Computed values

Calculations on MoPrO₄Cl [P2₁/c] with r2SCAN yield a nearest-neighbour Mo–O distance of 1.74 Å, a nearest-neighbour Pr–O distance of 2.47 Å and a nearest-neighbour Pr–Cl distance of 2.97 Å.
Calculations on Co₉Ge₄B₂ [I-42m] with r2SCAN yield a heat of formation of -0.11 eV per atom.
Calculations on Hf₂LaNaO₆ [R3] with SevenNet-l3i5 (machine-learned potential) yield a K0 of 142 GPa.
With LDA, we obtain for Zn₃MgS₂Te₂ [R3m] a volume of 23.9 A^3/atom.
Calculations on CuFeCr4S8 [F-43m] with r²SCAN shifted to the HSE06 gap yield a long-wavelength index of refraction of 3.40, an electronic dielectric constant of 11.6, an index of refraction at 589 nm of 3.97, a photon energy at which the direct absorption coefficient reaches 1 μm⁻¹ of 1.49 eV, a theoretical E_onset − Eg of 0.44 eV and a photon energy at which the direct absorption coefficient reaches 10 μm⁻¹ of 1.63 eV. In experiments on Fe0.5Cu0.5Cr2S4 (alloy, Fd-3m), the electronic permittivity is 15.5 (infrared reflectivity fit with Drude).
Calculations on Ba₇Br₂Cl₁₂ [P-6] with r²SCAN+rVV10 yield a K0 of 35 GPa.
With r2SCAN, we obtain for SnCuLu [P6₃mc] a lowest zone-centre optic mode frequency (negative when imaginary) of 90.11 cm⁻¹.
With r2SCAN, we obtain for the (110) surface of CaAlTaO5 [C2/c] an E_surf of 1.13 J/m2.
With r²SCAN+U+rVV10, we obtain for VNa₂Cl₅ [C2/m] an electron density-of-states effective mass of 23 m_e, a CB effective density of states at 300 K of 2.7e+21 per cm³, a separation between the lowest conduction band and the next one of the same spin of 1.03 eV, a valence-band density-of-states effective mass of 18 m_e, a Nv at 300 K of 2e+21 per cm³ and a splitting between the top valence band and the next same-spin band of 0.24 eV.
With r2SCAN, we obtain for WTa₃Ti₂ [P-1] a second-order elastic constant C24 of -5.1 GPa, a second-order elastic constant C25 of -1.1 GPa, a second-order elastic constant C26 of -11.4 GPa, a second-order elastic constant C34 of -1.2 GPa, a second-order elastic constant C35 of -1.9 GPa and a second-order elastic constant C36 of 6.1 GPa.
With r2SCAN, we obtain for GaFe₆Si [P4/mmm] a real part of the dielectric constant at a wavelength of 633 nm of -12 and an absorptive part ε2 of the complex permittivity for 633 nm light of 30.
Calculations on AgYS₂ [P3m1] with r2SCAN yield a maximum phonon wavenumber of 342 cm⁻¹, a frequency of the highest longitudinal optical (LO) mode at the Γ point of 342 cm⁻¹, an average phonon wavenumber of 167 cm⁻¹, an equivalent Debye temperature for the first phonon frequency moment of 321 K, a largest gap in the phonon spectrum of 11 cm⁻¹ and a zero-point energy (ZPE) of 31.1 meV atom⁻¹.
With r2SCAN, we obtain for Ni₄CoY [Cmmm] an average energy of a set of vacancies of 1.62 eV.
Calculations on Sr₅Ge₂P₆ [Pbam] with r²SCAN+rVV10 yield an electron density-of-states effective mass of 0.28 m_e, a CB effective density of states at 300 K of 3.7e+18 per cm³, an energy separation to the next conduction band of 0.20 eV, a mh* of 0.58 m_e, a valence-band density-of-states effective mass of 2.5 m_e and a Nv at 300 K of 1e+20 per cm³.
Calculations on Li2TaSbO6 [R-3] with r2SCAN yield a mass per unit volume of 6.55 g/cc and a cohesive energy of 5.45 eV per atom.
Calculations on ZrAuRbTe₃ [P2₁/m] with r²SCAN with spin–orbit coupling yield a spin-splitting energy ΔE (VB) of 0.00 meV, a valence-band spin-splitting coefficient α of 0.00 eV Å, a spin-orbit-induced spin splitting in the conduction band of 0.00 meV and a spin-splitting strength α in the conduction band of 0.00 eV Å.